r2SCAN+rVV10 predicts that MnCr$_3$Te$_8$ in R-3m has a volume per atom of 26.7 Å³/atom.
r2SCAN meta-GGA predicts that Ag$_2$ZnSiS$_4$ in I-4 has a net magnetic moment μ of 0.00 μ_B/atom.
r2SCAN+rVV10 predicts that Ga2Te2S in Cc has an E above hull of 67 meV/atom, a cohesion energy of 3.30 eV/atom, a density ρ of 5.18 g/cm3 and an E$_{form}$ (SOC) of -0.464 eV/atom.
r2SCAN meta-GGA gives Pd$_3$In in Pm-3m (uniaxial [001] strain of -1%) a minimum optical phonon frequency ω$_{min}$ at the Γ point (imaginary modes negative) of 116.3 cm^-1.
r2SCAN meta-GGA gives Ti$_4$NbMn$_5$ in P4/mmm a magnetic polarization J of 0.32 T and an electron spin polarisation at ε$_F$ of -65 %.
DFT (PBEsol) gives BaSrLu2Se6 in Cm (on the lattice of BaSrSc2Se6) (remark: without LO-TO splitting) a top zone-centre optical mode of 223 cm^-1.
r2SCAN with spin–orbit coupling gives NbFeRuPt in Pmmm an orbital moment μ$_L$ of Nb for spins parallel to the a axis of -0.009 μB and an orbital moment μ$_L$ of Pt for spins parallel to the a axis of 0.006 μB.
r2SCAN with HSE06 band edges predicts that Si on Ga's site in CuBeGaSe3 in Cm (remark: further charges may be stable) has a zero-phonon transition energy for hole capture by the q = -1 defect of 1.25 eV, a relaxation energy for hole capture in charge state -1 of 0.68 eV, an average vibrational quantum for hole capture by a center of charge -1 of 15 meV, a lower limit of the Huang-Rhys parameter for hole capture at q = -1 of 46.4, a classical activation barrier to radiationless hole capture at a centre of charge -1 of 0.12 eV and a luminescence band maximum for radiative capture of a hole by the defect with charge -1 of 0.57 eV.
r2SCAN+rVV10 predicts that EuAl$_2$Se$_4$ in Cccm (remark: without LO-TO splitting) has a top zone-centre optical mode of 436 cm^-1.
r2SCAN meta-GGA gives Lu$_2$GeMoO$_8$ in I-4 an effective mass of electrons of 3.04 m_0.
r2SCAN+rVV10 predicts that AcP$_2$ in Cc has a computed bandgap of 0.83 eV.
r2SCAN meta-GGA gives Ba$_5$Sn$_2$As$_6$ in Pbam a bandgap (r2SCAN, SOC not included) of 0.26 eV.
HSE06 hybrid DFT predicts that the Ti 2p3/2 level in ordered PbZr$_{0.5}$Ti$_{0.5}$O$_3$ in I4mm has a binding energy relative to the valence band maximum of 455.86 eV.
r2SCAN+U predicts that Tm$_2$Mn$_2$O$_7$ in Fd-3m has a Curie temperature (Tc) without the contribution of 4f moments of 55 K, a mean-field transition temperature T$_{MF}$ without 4f moments of 91 K, a Weiss constant θ without 4f-electron moments of 91 K, a total magnon bandwidth W$_{mag}$ of 22 meV, a quadratic spin-wave dispersion coefficient of 26 meV Å² and an exchange stiffness A of 0.54 pJ/m.
r2SCAN meta-GGA gives MgTa$_2$O$_6$ in P321 (at T = 600 K) a 50% quantile of the κ$_L$-weighted phonon frequency distribution for a 100 nm grain size of 67 cm^-1 and a 90% quantile of the κ$_L$-weighted phonon frequency distribution for a 100 nm grain size of 226 cm^-1.
HSE06 hybrid DFT gives Co$_4$AgCu in Amm2 a formation energy per atom of 0.05 eV/atom.
r2SCAN meta-GGA gives Sr$_3$Ga$_3$Al$_8$ in Immm an unscreened Drude plasma frequency ħω_p of 4.67 eV, a smallest principal value of unscreened ħω_p of 4.30 eV, an energy of the lowest-lying plasmon of 12.88 eV, a plasmonic quality factor −ε$_1$/ε$_2$ at 633 nm of 0.11, a percentage of solar radiation absorbed by an opaque slab of 33 % and a visible transmittance T$_{vis}$ at a film thickness of 10 nm of 15 %.
HSE06 with spin–orbit coupling gives conduction-band electrons in BaSrMgWO$_6$ in F-43m a Seebeck coefficient at 300 K and a carrier concentration of 1e+18 cm⁻³ of -659 uV/K, a Seebeck coefficient at 300 K and a carrier concentration of 1e+19 cm⁻³ of -461 uV/K, a Seebeck coefficient at 300 K and a carrier concentration of 1e+20 cm⁻³ of -268 uV/K and a Seebeck coefficient at 300 K and a carrier concentration of 1e+21 cm⁻³ of -108 uV/K.
TPSS predicts that SrAg$_2$Sn$_3$ in P6/mmm has a formation energy per atom of -0.26 eV/atom.
r2SCAN+rVV10 gives P63/mmc MnAs(10-11) on F-43m BeS(110) a minimum atom–atom distance between film and substrate of 2.39 Å and an interface dipole (ID) of -0.90 eV.
r2SCAN+rVV10 gives Sc$_4$As$_3$ in R-3m a maximum atomic magnetic moment μ$_{max}$ of 0.13 μB, a magnetic polarization J of 0.00 T, an absolute DOS spin polarization at E$_F$ of 0.00 % and a min(E$_{non}$-FM) − E$_{FM}$ of -15 meV per magnetic atom.
r2SCAN+U gives Ba$_6$ZnMn$_2$Cl$_6$F$_{12}$ in P-3 a valence band effective density of states N$_v$ at 300 K of 1.1e+21 cm⁻³, an energy separation to the next valence band of the same spin of 0.00 eV and an E$_{VBM}$ − E$_{VBM}$(opposite spin) of 1.09 eV.
PBE0 predicts that a C–vacancy defect pair (C$_{Si}$–V$_{Si}$) in β-Si$_3$N$_4$ (remark: the host may rearrange around C_Si–v_Si(-1); C_Si–v_Si can rearrange into a lower defect) has an E(-/0) - E$_{VBM}$ of 1.95 eV.
r2SCAN+rVV10 gives CsPuCl$_{14}$ in C2 a net magnetic moment μ of 0.17 μ_B/atom.
r2SCAN meta-GGA predicts that La$_3$Co$_4$ in Immm has a formation energy per atom of 0.03 eV/atom.
r2SCAN+rVV10 gives scheelite-type NaReO$_4$ a computed bandgap of 3.97 eV.
Experimentally, unstrained InSbSe3 (Pnma) has a band gap of 0.92 eV (optical measurement). r2SCAN+D3(BJ) gives InSbSe$_3$ in Cmc2$_1$ (uniaxial [100] strain of -3%) a computed bandgap of 0.69 eV.
r2SCAN meta-GGA gives the (100) surface of Hf$_2$ZrGeO$_8$ in I-42m a γ$_{surf}$ of 1.66 J/m2.
r2SCAN with HSE06's shift predicts that amorphous B$_{0.7}$Li$_{0.3}$O$_{1.2}$ (remark: a learned potential made the glass) has a computed Tauc gap of 7.28 eV and a refractive index (633 nm) of 1.534.
r2SCAN+rVV10 gives the (001) surface of Mg2Cd3Se5 in I-4m2 (ending in half a plane of Cd over Se and Cd, from the bulk band edges) a surface ionization potential (IP) of 5.86 eV.
HSE06 hybrid DFT predicts that S vacancy in Li3TlTiS4 in P-43m (remark: further charges may be stable) has an E(+/2+) - E$_{VBM}$ of 0.58 eV, an E$_{CBM}$ - E(+/2+) of 3.02 eV, an E(0/+) - E$_{VBM}$ of 2.82 eV and an E$_{CBM}$ - E(0/+) of 0.79 eV.
r2SCAN+U predicts that Cu$_3$Mn(SeO$_3$)$_4$ in P-1 has a net magnetic moment μ of 0.10 μ_B/atom.